{"formula": "tetragonal ZnAg2Br4", "sg": "I-42m, no. 121", "xc": "r²SCAN+rVV10", "volume [Å³ per atom]": 29.1}
{"formula": "trigonal SnSi2", "sg": "P3m1, no. 156", "xc": "SCAN", "volume [Å³ per atom]": 24.5}
{"formula": "sylvanite AuAgTe4", "xc": "SCAN", "volume [Å³ per atom]": 28.4, "measured": "volume = 27.81 Å³/atom (diffraction)"}
{"formula": "monoclinic C11H11FN2O", "sg": "P2_1, no. 4", "xc": "r²SCAN+rVV10", "volume [Å³ per atom]": 8.9}
{"formula": "rhombohedral Pb2Si3C4Ge", "sg": "R3m, no. 160", "case": "external pressure of 6 GPa", "xc": "PET-OMat-S (machine-learned potential)", "volume [Å³ per atom]": 15.0}
{"formula": "orthorhombic Lu3C", "sg": "Immm, no. 71", "xc": "hybrid DFT (HSE06)", "volume [Å³ per atom]": 23.4}
{"formula": "rhombohedral Zn3HgS4", "sg": "R3m, no. 160", "xc": "PET-MAD-S 1.6+D3(BJ) (machine-learned potential)", "volume [Å³ per atom]": 20.7}
{"formula": "hexagonal AuYS2", "sg": "P6_3/mmc, no. 194", "xc": "r²SCAN+rVV10", "volume [Å³ per atom]": 26.3}